## Hg paired with O in GaN
VASP (PBE+U) results
hole capture barrier: 0.0257 eV
log10(h⁺ capture coeff.): -6.71 cm³/s

## half-Heusler CoNbSn
DFT (r2SCAN) results
total magnetic moment per atom: 0.00 μ_B/atom

## AlIn<sub>3</sub>P<sub>4</sub> (P-4m2)
DFT-PBE results
theoretical E<sub>g</sub>^dir: 0.962 eV
expt.: AlIn3P4 (alloy, P63mc): band gap = 2.05 eV (nanostructure, 300 K, cathodoluminescence)

## Co (P63/mmc)
DFT-PBE results
total magnetic moment per atom: 1.62 μ_B/atom
expt.: Co (phase not stated): saturation moment per atom = 1.72 μB (saturation moment)